Computed values

CsLaGeTe4 [P21, monoclinic]; r²SCAN+rVV10; V/N: 38.8 Å^3/atom
K2BaSnSe4 [I-42m]; r²SCAN; V/N: 31.5 Å^3/atom
Ni2AsBr [P-4m2, tetragonal], +2.4% uniaxial deformation along [100]; AM05+U; V/N: 17.8 Å^3/atom
Ti2Li [I4/mmm]; r²SCAN; V/N: 18.5 Å^3/atom
CsHgBO3 [P-6, hexagonal]; r²SCAN+rVV10; V/N: 19.2 Å^3/atom
KLi2Bi [Fm-3m]; r²SCAN; V/N: 24.7 Å^3/atom
NaSbF6 [Fm-3m], at 1.5 GPa; r²SCAN; V/N: 16.9 Å^3/atom; vs experiment: NaSbF6 (Fm-3m) at ambient pressure: volume = 17.13 Å³/atom (diffraction)
alarsite (AlAsO4); r²SCAN; V/N: 13.7 Å^3/atom; vs experiment: volume = 13.66 Å³/atom (diffraction)
half-Heusler ScNiSb, -0.5% biaxial strain parallel to (111); PET-OMat-S (machine-learned potential); V/N: 18.8 Å^3/atom
Al3NAs2 [I-4m2, tetragonal]; PBE; V/N: 18.2 Å^3/atom
galena (PbS) [Fm-3m, cubic]; PBE; V/N: 27.0 Å^3/atom; vs experiment: volume = 26.15 Å³/atom (diffraction)
rhombohedral KO3Nb; revPBE; V/N: 13.8 Å^3/atom; vs experiment: KO3Nb (P4mm): volume = 12.98 Å³/atom (diffraction)
UCo2Sn [Fm-3m, cubic]; r²SCAN; V/N: 17.1 Å^3/atom
MgFeMo2O8 [P2/c, monoclinic]; r²SCAN+U; V/N: 11.0 Å^3/atom
hexagonal WC; r²SCAN; V/N: 10.4 Å^3/atom; vs experiment: volume = 10.38 Å³/atom (diffraction)
MnBe [Pm-3m, cubic]; r²SCAN; V/N: 10.1 Å^3/atom
rhombohedral Sb, +1% uniaxial deformation along [1-100]; MACE-MPA-0 (machine-learned potential) (remark: doubtful: it relaxed to a cell whose proportions differ from the given one's by over 8%); V/N: 32.5 Å^3/atom; vs experiment: unstrained Sb (R-3m): volume = 30.14 Å³/atom (diffraction)
ZrGe2 [Cmcm, orthorhombic]; r²SCAN; V/N: 18.2 Å^3/atom; vs experiment: volume = 17.78 Å³/atom (diffraction)
Be3Fe2Zr3O12 [Ia-3d, cubic]; r²SCAN+U; V/N: 9.6 Å^3/atom
β-brass (CuZn) [Pm-3m]; rVV10; V/N: 13.3 Å^3/atom; vs experiment: volume = 12.77 Å³/atom (diffraction)
MgPdAg [P63/mmc]; r²SCAN; V/N: 16.4 Å^3/atom
Ba2SrWO6 [P21/c]; r²SCAN; V/N: 15.8 Å^3/atom
RaNiMn2O6 [P-31m]; r²SCAN; V/N: 13.7 Å^3/atom
CsNbF6 [R-3, rhombohedral]; r²SCAN; V/N: 18.1 Å^3/atom; vs experiment: volume = 18.22 Å³/atom (diffraction)